DFT results

| formula | space group | system | method | remark | result | measured |
|---|---|---|---|---|---|---|
| Ag1 Cd1 In1 S3(010) | #8 | - | r2SCAN+rVV10 | - | surface energy 0.53 J/m² | - |
| film of Bi(0001) (R3̄m) on SrMg₂As₂(0001) (P3̄m1), lattice match 2 | - | - | r2SCAN+rVV10 with HSE06 band edges | this method failed a lab check: a barrier's change between two metals on one substrate | electron barrier 1.20 eV; hole barrier 0.654 eV | - |
| Fe7 O24 P6 | #2 | - | r2SCAN+U | - | bulk over shear modulus 2.09; longitudinal sound speed 7.13 km/s; transverse sound speed 3.85 km/s; mean sound speed 4.30 km/s; Debye temperature 572 K; minimum lattice thermal conductivity 1.6 W/(m K) | - |
| Fr2K5O2Br3 | I4/mmm | - | r2SCAN+rVV10 | - | field gradient Vzz (Fr) -19.1 ×10²¹ V/m²; field gradient's asymmetry (Fr) 0.00; field gradient Vzz (O) -0.077 ×10²¹ V/m²; field gradient's asymmetry (O) 0.00; quadrupole coupling size (O) 0.047 MHz; highest NQR line (O) 0.014 MHz | - |
| Ag1 Ca2 S5 U1 | #36 | - | r2SCAN | - | sizes of spin moments (with spin-orbit coupling, U) 1.07 μB | - |
| Ba2 Pd1 | #139 | - | PBEsol | without LO-TO splitting | top optical phonon 102 cm⁻¹ | - |
| Nb1 Ta14 Zr1 | #65 | - | r2SCAN | - | energy of formation 0.04 eV per atom | - |
| P2 Pr1 S7 Tl1 | #14 | - | r2SCAN+rVV10 | - | distance to the next valence band 0.07 eV | - |
| Au1 S2 Sc1 | #166 | - | r2SCAN | - | lowest optical phonon at the zone centre (negative if imaginary) 76.62 cm⁻¹; lattice thermal conductivity across the c axis at 300 K 6.978 W/(m K) | - |
| PtF₄(100) (Fdd2)/GaS(0001) (P6₃/mmc) | - | - | r2SCAN+rVV10 | - | work of separation 0.39 J/m²; shortest distance across 2.77 Å | - |
| Sc4ZrN4 | I4/m | - | BEEF-vdW | - | density of states within about 0.4 eV of the Fermi level 0.355 states/eV per atom | - |
| Co3 Ni1 O8 Pb1 | #12 | - | r2SCAN+U | - | energy above hull 78 meV/atom; density 6.36 g/cm³; formation energy with spin-orbit coupling -1.048 eV/atom | - |
| OsNi5 | Cmmm | - | r2SCAN | - | lowest optical phonon at the zone centre (negative if imaginary) 158.4 cm⁻¹ | - |
| Ag1 C2 Ni1 O6 | #15 | - | HSE06 | - | sizes of the largest moments within atomic spheres (Ni) 1.75 μB; sizes of the largest moments within atomic spheres (Ag) 0.48 μB | - |
| Mn3 Nb2 Ta1 | #123 | - | HSEsol | - | computed band gap 0.00 eV | - |
| O3 Pb1 Sn1 | #227 | pressurized to 6 GPa | HISS | - | volume 14.1 Å³ per atom | O3 Pb1 Sn1 (Fd-3m) at ambient pressure: volume 15.39 Å³/atom (diffraction) |
| SrCo2O3 | Cmmm | - | PET-OMat-S (machine-learned potential) | - | shear modulus (Hill average) 58.27 GPa; Young's modulus (Hill average) 138.8 GPa; Poisson's ratio (Hill average) 0.191; longitudinal speed of sound in a polycrystal 5.458 km/s; transverse speed of sound in a polycrystal 3.372 km/s; elastic Debye temperature 462.9 K | - |
| K3Yb(BO3)2 | Pnnm | - | r2SCAN | - | energy of formation -2.60 eV per atom | - |
| As1 Co1 V1 | #62 | - | r2SCAN | - | quadrupole coupling size (Co) 8.69 MHz; highest NQR line (Co) 1.71 MHz; field gradient Vzz (As) 1.33 ×10²¹ V/m²; field gradient's asymmetry (As) 0.24; quadrupole coupling size (As) 9.97 MHz; highest NQR line (As) 5.03 MHz | - |
| chalcopyrite MgSiP2 | I-42d | V on Mg's site | r2SCAN with HSE06 band edges | - | zero phonon line (hole capture at charge 0) 1.10 eV; relaxation energy (hole capture at charge 0) 0.25 eV; mean phonon energy (hole capture at charge 0) 33 meV; lower bound on the Huang Rhys factor (hole capture at charge 0) 7.6; classical barrier to nonradiative capture (hole capture at charge 0) 0.73 eV; emission peak if radiative (hole capture at charge 0) 0.85 eV | - |
| Ce2AmBi3 | P-3m1 | - | r2SCAN+rVV10 | - | plasma frequency 1.74 eV; rms Fermi velocity 1.80 ×10⁵ m/s; resistivity times mean free path 39.6 ×10⁻¹⁶ Ω m²; lowest plasma frequency 1.33 eV; highest plasma frequency 1.92 eV; resistivity times mean free path along best axis 31.9 ×10⁻¹⁶ Ω m² | - |
| Ba(SCN)2 | C2/c | electrons | HSE06 with spin–orbit coupling | - | Seebeck coefficient at 600 K (doping 1e+18 per cm³) -762 μV/K; Seebeck coefficient at 600 K (doping 1e+19 per cm³) -564 μV/K; Seebeck coefficient at 600 K (doping 1e+20 per cm³) -365 μV/K; Seebeck coefficient at 600 K (doping 1e+21 per cm³) -167 μV/K | - |
| Li(N2H4)2(BH4) | Pca21 | - | HSE06 | - | computed least direct gap 7.19 eV; computed band gap with spin-orbit coupling 7.14 eV | - |
| pyrochlore-type La₂Zr₂O₇ | - | interstitial La (Laᵢ), optimal growth conditions for forming the defect | r2SCAN with HSE06 band edges | further charges may be stable | formation energy with Fermi level in mid gap 0.21 eV | - |